Computed values

SmZrF7 (P2_1) by DFT (r2SCAN) => electronic part of the relative permittivity (ε_el) 2.22, ionic dielectric constant 5.21, optical refractive index 1.49, double refraction 0.010, sub-gap reflectivity R 0.039, α_e 10.1 Å³ per formula unit
PbO (Aem2) by r2SCAN and r2SCAN+rVV10 => electronic part of the relative permittivity (ε_el) 6.74, optical refractive index 2.60, double refraction 0.255, sub-gap reflectivity R 0.197, α_e 5.86 Å³ per formula unit, highest polar LO phonon frequency 533 cm⁻¹ [measured: PbO (litharge, P4/nmm): refractive index 2.61; PbO (phase not stated): size of the birefringence 0.13]
GdCuO3 (Pnma) by hybrid DFT (HSE06) => electronic part of the relative permittivity (ε_el) 6.33, optical refractive index 2.52, double refraction 0.431, sub-gap reflectivity R 0.186, α_e 8.87 Å³ per formula unit
Sr3Lu4O9 (R32) by r2SCAN0 => electronic part of the relative permittivity (ε_el) 3.38, lowest zone-center optical phonon frequency -49 cm⁻¹, highest Γ-point phonon frequency including LO–TO splitting 697 cm⁻¹
α-AgSbS2 (C2/c) by DFT (r2SCAN) => electronic part of the relative permittivity (ε_el) 8.28, ionic dielectric constant 6.50, optical refractive index 2.88, double refraction 0.329, sub-gap reflectivity R 0.234, α_e 16.4 Å³ per formula unit [measured: size of the birefringence 0.45 (miargyrite, at 589 nm)]
K2PtF6 (P-3m1) by hybrid DFT (HSE06) => electronic part of the relative permittivity (ε_el) 2.29, optical refractive index 1.51, double refraction 0.040, sub-gap reflectivity R 0.042, α_e 9.48 Å³ per formula unit [measured: refractive index 1.528 (powder, at 589 nm, in the basal plane, grain immersion in white light)]
Ba3Nb5O14N (Pc) by r2SCANh => electronic part of the relative permittivity (ε_el) 4.88, lowest zone-center optical phonon frequency 19 cm⁻¹, highest Γ-point phonon frequency including LO–TO splitting 908 cm⁻¹
La3AlSe6 (Cmc2_1) by hybrid DFT (HSE06) => electronic part of the relative permittivity (ε_el) 6.04, optical refractive index 2.46, double refraction 0.048, sub-gap reflectivity R 0.178, α_e 43.7 Å³ per formula unit
Ca(PF6)F (P-1) by hybrid DFT (HSE06) => electronic part of the relative permittivity (ε_el) 1.97, optical refractive index 1.41, double refraction 0.016, sub-gap reflectivity R 0.028, α_e 6.21 Å³ per formula unit
PtSeS (P3m1) by hybrid DFT (HSE06) => electronic part of the relative permittivity (ε_el) 15.9, optical refractive index 3.99, double refraction 1.099, sub-gap reflectivity R 0.359, α_e 11.8 Å³ per formula unit
LiDyW2O8 (P2/c) by DFT (r2SCAN) (remark: has imaginary modes) => electronic part of the relative permittivity (ε_el) 4.06, optical refractive index 2.02, double refraction 0.069, sub-gap reflectivity R 0.113, α_e 17.5 Å³ per formula unit, highest polar LO phonon frequency 934 cm⁻¹
Sr2Bi2O5 (Pnma) by DFT (r2SCAN) => electronic part of the relative permittivity (ε_el) 4.13, ionic dielectric constant 5.26, optical refractive index 2.03, double refraction 0.166, sub-gap reflectivity R 0.116, α_e 20.8 Å³ per formula unit